## AgCuMnCl6 [C2/c]
r2SCAN+U results
states at the Fermi level per eV per atom of its element (Ag 4d): 0.10
states at the Fermi level per eV per atom of its element (Cu 3d): 0.005
states at the Fermi level per eV per atom of its element (Mn 3d): 0.27
states at the Fermi level per eV per atom of its element (Cl 3p): 0.095

## C12H15ClN2O2S [P-1]
r2SCAN+rVV10 results
electrons per atom (filled shells, N 2p): 3.7
band centre from the valence band top (filled shells, N 2p): -5.25 eV
electrons per atom (filled shells, S 3p): 3.9
band centre from the valence band top (filled shells, S 3p): -2.63 eV
electrons per atom (filled shells, Cl 3p): 5.1
band centre from the valence band top (filled shells, Cl 3p): -2.93 eV

## AgCo2Br6 [C2/c]
r2SCAN+U+rVV10 results
nearest neighbours (Co–Br): 2.41 Å
nearest neighbours (Ag–Br): 2.60 Å

## Zr2SSeTe2 [P3m1]
HSE06+D3(BJ) results
volume: 25.1 Å³/atom

## Ba3N2 [R-3c]
CAM-B3LYP results
computed band gap: 3.37 eV

## SrMgSe2 [R-3m]
r2SCAN+rVV10 results
rms displacement along one axis at 298 K (Sr): 0.095 Å
rms displacement along one axis at 298 K (Mg): 0.115 Å
rms displacement along one axis at 298 K (Se): 0.092 Å

## CeB2C [R-3m]
r2SCAN results
rms displacement along one axis at 298 K (Ce): 0.059 Å
rms displacement along one axis at 298 K (B): 0.069 Å
rms displacement along one axis at 298 K (C): 0.068 Å

## Li5ReO6 [C2/m], sulfur replacing oxygen, lattice site 4i, frac. coords [0.27, 0, 0.73]
r2SCAN with HSE06 band edges results
remark: further charges may be stable
transition level above valence band (+4/+2): 2.14 eV
transition level below conduction band (+4/+2): 1.46 eV
transition level above valence band (+2/0): 2.33 eV
transition level below conduction band (+2/0): 1.27 eV

## film of CdTa on amorphous SiO2
r2SCAN results
remark: a learned potential made the glass
effective work function: 3.67 eV
work function of the parted electrode: 3.83 eV
unrelaxed work of separation: 0.303 J/m²

## orthorhombic SiAs2, holes
r2SCAN+SOC results
remark: The undoped crystal's own electrons and holes change the coefficient by 10 μV/K or more up to 10¹⁸ per cm³ at 900 K, and the second set's often at heavier doping and lower temperature too. Those values hang on the gap, and on giving electrons and holes the same relaxation time. r2SCAN usually makes a gap too narrow. HSE06 gives these bands a gap of 1.50 eV
highest power factor over relaxation time (with a coefficient of at least 100 microvolt per K, 300 K): 4.3 ×10¹⁰ W/(m K² s)

## C8H11N7O5 [P-1]
r2SCAN+rVV10 results
nearest neighbours (H–O): 0.98 Å
nearest neighbours (C–H): 1.08 Å
nearest neighbours (O–N): 1.22 Å
nearest neighbours (C–N): 1.33 Å
nearest neighbours (N–N): 1.34 Å

## pyrite-type PtO2
r2SCAN results
shear modulus: 148 GPa
Young's modulus: 378 GPa
Poisson ratio: 0.28
density: 12.7 g/cm³
hydrostatic bulk modulus: 289 GPa
universal anisotropy index: 0.36
lab value: bulk modulus = 314 GPa; PtO2 (P-3m1): density = 10.2 g/cm³

## AcBeZrN3 [P21/m]
r2SCAN results
energy above hull: 0.0 meV/atom
cohesive energy: 6.09 eV/atom
density: 7.47 g/cm³
formation energy with spin-orbit coupling: -1.522 eV/atom

## C14H18N2O [P-1]
r2SCAN+rVV10 results
elastic constant (C44): 4.1 GPa
elastic constant (C55): 6.3 GPa
elastic constant (C66): 8.2 GPa
elastic constant (C14): -0.6 GPa
elastic constant (C15): 1.5 GPa
elastic constant (C16): -4.6 GPa

## ZrCoSi [Pnma], (001) surface, 17.6 Å slab
HSE06 results
work function: 3.31 eV

## Ca3Y3MgS8 [R-3m]
r2SCAN results
width of hyperbolic range: 0.00 eV
mean interband ε2 from 800 to 2500 nm: 0.10

## Nb5Pt4Cu [P4/mmm]
r2SCAN results
unscreened plasma energy of free electrons: 5.91 eV
least unscreened plasma energy over polarisations: 4.34 eV
lowest plasmon: 13.78 eV
plasmonic quality −ε1/ε2 at 633 nm: 0.27
sunlight absorbed by an opaque piece: 35 %
daylight through a 10 nm film: 17 %

## LaNiSi2 [Cmcm], neutral nickel-site vacancy, Ni-rich growth conditions
r2SCAN results
unrelaxed formation energy: 2.27 eV
change of net moment: 0.0 μB

## TaPt9Sn2 [P63/mmc]
r2SCAN results
net magnetic moment: 0.00 μB/atom

## TlBiS2 [R-3m], interstitial Bi, in the growth that favours it most
r2SCAN+rVV10 with HSE06 band edges results
remark: further charges may be stable
formation energy with Fermi level at valence band top (charge +2): 1.27 eV
formation energy with Fermi level at valence band top (charge +1): 1.32 eV

## ZrAuGa [P63mc]
LDA results
formation energy: -0.72 eV/atom

## Sr2ZnO3 [Immm]
HSE06 results
computed band gap: 2.41 eV

## DyNi4Cd [F-43m]
r2SCAN results
width of the hyperbolic range of photon energy: 0.00 eV
chroma C*: 14
lightness L*: 82
redness a*: 0.00
yellowness b*: 14
least plasma energy over polarisations: 3.42 eV

## Fe4Ge [P-1]
r2SCAN results
field gradient Vzz (Ge): 1.77 ×10²¹ V/m²
field gradient's asymmetry (Ge): 0.61
quadrupole coupling size (Ge): 8.37 MHz
highest NQR line (Ge): 1.35 MHz